Calculated properties

We ran r²SCAN on orthorhombic B<sub>4</sub>CrNb [Cmmm, orthorhombic] and found that its maximum local magnetic moment is 1.22 μ_B, its μ<sub>0M</sub> is 0.00 T, its magnitude of the spin polarisation of the Fermi-level density of states is 0.0 % and its magnetic energy difference ΔE = E<sub>other</sub> − E<sub>FM</sub> (lowest-energy other order) is -32 meV per magnetic atom.

We ran r2SCANh on orthorhombic Ba<sub>2</sub>CdS<sub>3</sub> [Pnma, orthorhombic] and found that its computed E<sub>g</sub>^dir is 3.21 eV, its density is 4.72 g/cm³ and its energy relative to competing phases is -23 meV per atom.

When trigonal CdTe<sub>2</sub>Zn [P3m1, trigonal] is calculated with LDA, the m<sub>e</sub>* is 0.07 m_e.

We ran r2SCAN+rVV10 on trigonal CCd<sub>3</sub>NSc<sub>3</sub> [P3m1, trigonal] and found that its formation energy per atom is -0.83 eV atom⁻¹.

We ran HSE on GaN and found that its total magnetic moment per atom is 0.00 μB/atom.

When AlC<sub>3</sub>V<sub>4</sub> MAX phase is calculated with r²SCAN, the density is 5.33 g/cm³, the energy relative to competing phases is 13 meV per atom, the cohesive energy (E<sub>coh</sub>) is 6.25 eV atom⁻¹ and the D(E<sub>F</sub>) is 0.39 per eV per atom. Measurements on it find a density of 5.16 g/cm³ (theoretical density from lattice parameters).

We ran PBE+D3(BJ) on a 2D sheet of BiSSbTe<sub>2</sub> (bilayer, 180° twist, Te on top of Te) and found that its interlayer binding energy of the bilayer is 0.241 J/m2.

We ran r2SCAN+rVV10 on tetragonal FPRuSr [P4/nmm, tetragonal] and found that its formation energy per atom is -2.27 eV atom⁻¹.

When cubic Ir<sub>3</sub>Ru [Pm-3m, cubic] is calculated with PET-OMAD-S (machine-learned potential), the bulk elastic modulus is 373 GPa. As measured, Ir0.75Ru0.25 (alloy, Fm-3m) has a bulk modulus of 332 GPa (X-ray diffraction in a diamond anvil cell).

When hcp Lu (uniaxial strain ∥ [0001]: +1%) is calculated with GGA-PBEsol, the lowest Γ-point phonon frequency excluding acoustic modes (imaginary reported as negative) is 71.14 cm-1, the phonon-limited in-plane resistivity ρ<sub>ab</sub> at 300 K is 55.87 micro-ohm cm, the phonon-limited electrical resistivity ρ<sub>c</sub> at 300 K is 26.59 micro-ohm cm, the total EPC strength λ is 0.591 and the electron mean free path at 300 K is 2.549 nm. Measurements on unstrained Lu (P63/mmc) find a resistivity of 76.6 μΩ cm (in the basal plane, 295 K, handbook value), a resistivity of 34.7 μΩ cm (single crystal, along c, 298 K) and an electron–phonon coupling constant of 0.31.

We ran GW (G₀W₀@PBE) on Janus SSeSn (external pressure of 3 GPa) and found that its computed band gap E<sub>g</sub> is 1.03 eV. In experiments on SSeSn (alloy, P-3m1), the band gap is 1.59 eV (nanostructure, diffuse reflectance).

We ran PBEsol on HSE06 bands with spin–orbit coupling on ZnSiN2 [R3m] (+1.5% biaxial strain in the (0001) plane) and found that its electron mobility (directional average, 300 K) is 651.3 cm²/Vs, its average in-plane electron mobility at 300 K (strain plane) is 771.1 cm²/Vs, its μ<sub>n</sub> (300 K, normal to strain plane) is 411.8 cm²/Vs, its direction-averaged hole drift mobility at 300 K is 42.44 cm²/Vs, its in-plane averaged hole mobility μ<sub>h</sub> (strained plane, T = 300 K) is 58.37 cm²/Vs and its mobility of holes along the normal to the strained plane at T = 300 K is 10.58 cm²/Vs.

We ran r2SCAN+D4 on LiI3 [R32] and found that its m<sub>e</sub>* is 0.22 m_e.

When Sc2MnGa6 [Fm-3m] is calculated with GGA-PBE, the volume per atom is 17.4 Å³ per atom.

When triclinic Sb<sub>2</sub>SeTe<sub>3</sub> [P-1, triclinic] is calculated with r2SCAN+rVV10, the density is 6.17 g/cm³, the energy relative to competing phases is 44 meV per atom, the cohesive energy (E<sub>coh</sub>) is 2.75 eV atom⁻¹ and the D(E<sub>F</sub>) is 0.31 per eV per atom.

When tetragonal CdHgSe<sub>2</sub> [P-4m2, tetragonal] is calculated with GGA-PBEsol, the volume per atom is 28.6 Å³ per atom.